DFT results

Compound  Symmetry  System  Method  Remark  Result  expt.
Ca5FePb3  P63/mcm, No. 193  -  r2SCAN  -  total magnetic moment per atom 0.00 Bohr magnetons per atom  -
RbAlAs2O7  P-1  -  HSE06  -  computed Eg^dir 5.51 eV; computed Eg^SOC 5.44 eV  -
AgHfVO5  C2/c, No. 15  hole transport  r2SCAN + spin-orbit coupling  The holes are so heavy that they may hop rather than move in bands, which the calculation assumes  thermoelectric power at 600 K and a carrier density of 1e+18 cm⁻³ 804 μV K⁻¹; thermoelectric power at 600 K and a carrier density of 1e+19 cm⁻³ 605 μV K⁻¹; thermoelectric power at 600 K and a carrier density of 1e+20 cm⁻³ 406 μV K⁻¹; thermoelectric power at 600 K and a carrier density of 1e+21 cm⁻³ 205 μV K⁻¹  -
NaIn4I5  R-3m, No. 166  +3.6% biaxial strain in the (0001) plane  HSE06  -  computed VBM–CBM gap 2.14 eV  -
zinc-blende BeSe  F-43m, No. 216  Bi_{Be}, 1 in 27  LDA  doubtful: it includes the strain energy of another functional's geometry  substitutional energy 4.87 eV  -
kutnohorite CaMn(CO3)2  -  at 300 K  r2SCAN+U  -  frequency below which phonons contribute 50% of κL 79 cm⁻¹; frequency below which phonons contribute 90% of κL 202 cm⁻¹  -
Rb3MoF7  Cm, No. 8  -  r2SCAN+U  -  zz component of the Mo electric-field-gradient tensor in its principal axis system -12.1 ×10²¹ V/m²; asymmetry parameter of the electric field gradient at Mo 0.04; magnitude of CQ(Mo) 6.42 MHz; Mo NQR frequency ν_NQR (highest line) 1.93 MHz  -
Ru5RhPt2  P3m1  -  PET-OMAD-S (machine-learned potential)  -  elastic tensor component C44 81.23 GPa; Poisson's ratio νH in the Hill approximation 0.320; aggregate compressional wave velocity VP 5.577 km s⁻¹; polycrystalline transverse sound velocity 2.867 km s⁻¹; θD from elastic constants 399.0 K  -
Cu6TaNbTe8  P-4m2, No. 115  -  r2SCAN+rVV10  -  modulus of rigidity (G) 25.1 GPa; elastic modulus 61.7 GPa; Poisson's coefficient ν 0.23; crystal density 6.77 g/cm³; bulk modulus under hydrostatic loading 38.2 GPa; universal elastic anisotropy index 0.00  -
CaCo2Ga3  Cmcm, No. 63  -  r2SCAN  -  N_3d(EF) of Ca in states/(eV·Ca atom) 0.28; N_3d(EF) of Co in states/(eV·Co atom) 0.87; N_4s(EF) of Ga in states/(eV·Ga atom) 0.029; N_4p(EF) of Ga in states/(eV·Ga atom) 0.29  -
Co3V2O8  Cmc21, No. 36  at 300 K  r2SCAN+U  -  Λ_median of heat-carrying phonons 50 nm; median phonon group velocity (heat-carrying modes) 3.4 km s⁻¹; median lifetime of heat-carrying phonons 14 ps  -
Ba2MgZnN  P4/mmm, No. 123  -  HSE06  -  volume per atom 27.7 Å^3/atom  -
YRhZn3  P21/m  -  r2SCAN  -  dip position in the reflection spectrum 400 nm; reflectance at the dip 50 %  -
Fe5B6  Cmmm  -  PBEsol  -  average phonon-limited current spin polarization 38 %; maximum spin polarization of the phonon-limited current over all directions 53 %; magnitude of the mean phonon-limited current spin polarization 38 %; smallest principal value of the phonon-limited resistivity tensor at room temperature 34.21 μΩ cm  -
C15 LaPt2  -  -  PBEsol + spin-orbit coupling  -  maximum phonon energy 26 meV  -
Mo2CrN  P63/mmc, No. 194  -  AM05  doubtful: it includes the strain energy of another functional's geometry  ΔEf 0.10 eV per atom  -
Na2SiO3  Cmc21, No. 36  -  r2SCAN  -  high-frequency relative permittivity 2.33; vibrational part of the static dielectric constant 2.83; refractive index (RI) 1.53; double refraction 0.015; optical reflectivity at photon energies below Eg 0.043; electronic dipole polarizability 5.60 Å³ per formula unit  refractive index = 1.52 (298 K, solid)
C15 TaV2  -  -  r2SCAN  -  volume per atom 14.9 Å^3/atom  volume = 15.29 Å³/atom (diffraction)
Mn4Co2PdNi  Amm2, No. 38  -  PBEsol  -  ΔEf 0.07 eV per atom  -
Sr3Au2  R-3, No. 148  -  r2SCAN  another defect is cheaper  lowest formation energy of an AB + BA antisite defect pair 1.84 eV  -
La2CuAl7  P-4m2, No. 115  -  r2SCAN  -  400–700 nm absorption cross section per volume of a sphere in water in the small-particle limit 12 μm²/μm³; 700–1350 nm absorption cross section per volume of a sphere in water in the small-particle limit 3.9 μm²/μm³  -
KNaNb2O6  Pm, No. 6  -  r2SCAN shifted to the HSE06 gap  -  refractive index n at 30° from [100] (λ = 589 nm) 2.14; index of refraction at 589 nm for light polarized 30° from the c-axis 2.22; RI at 589 nm (along b) 2.24  Na0.5K0.5NbO3 (alloy, Amm2): refractive index = 2.247 (film, at 670 nm, in the basal plane, 298 K, waveguide refractometry)
CaAgWReO8  P2/c, No. 13  -  r2SCAN  -  ΔEf -2.14 eV per atom  -
Rh5ZnGa6  Immm  -  r2SCAN  -  mean net atomic charge of Rh from Bader analysis -0.70 e; mean net atomic charge of Zn from Bader analysis 0.32 e; mean net atomic charge of Ga from Bader analysis 0.53 e  -
Ba2TbReO6  Fm-3m, No. 225  -  r2SCAN  -  magnitude of CQ(O) 1.23 MHz; O NQR frequency ν_NQR (highest line) 0.369 MHz  -
Ca2PdAl7  P-4m2, No. 115  -  r2SCAN  -  unscreened Drude ħω_p 4.33 eV; lowest principal unscreened plasma frequency 2.32 eV; first (lowest) plasmon energy 13.59 eV; −ε1/ε2 at 633 nm 0.01; fraction of incident sunlight absorbed by an opaque specimen 39 %; luminous transmittance T_lum for a 10 nm thin film 16 %  -
A15 Nb3Sn  Pm-3n, No. 223  -1% biaxial strain in the (110) plane  HSE12s  -  strain energy per atom -4.214 meV atom⁻¹; mean in-plane stress (negative in compression) -0.868 GPa  -
C6H12N2S2  P21/c, No. 14  -  r2SCAN+rVV10  -  modulus of rigidity (G) 7.3 GPa; elastic modulus 18.8 GPa; Poisson's coefficient ν 0.29; crystal density 1.50 g/cm³; bulk modulus under hydrostatic loading 14.5 GPa; universal elastic anisotropy index 1.3  -
Mg2RuSi2  C2/m  -  r2SCAN  -  dip position in the reflection spectrum 490 nm; reflectance at the dip 44 %  -
Cu3Ga3Te4Se2  C2, No. 5  -  AMSET (on r2SCAN's bands)  -  μn in the cell 2646.2 cm2/V·s; hole mobility (μh) of the cell's absorber 186.1 cm2/V·s  -
RhPdSn  Pnma, No. 62  -  r2SCAN  -  reflectance at 450 nm 47 %; reflectance at 550 nm 54 %; reflectance at 633 nm 55 %; reflectance at 650 nm 56 %  -
Co2AlSi  P4/mmm, No. 123  -  r2SCAN  -  C11 404 GPa; C12 101 GPa; C13 156 GPa; C33 338 GPa; C44 150 GPa; C66 97.4 GPa  -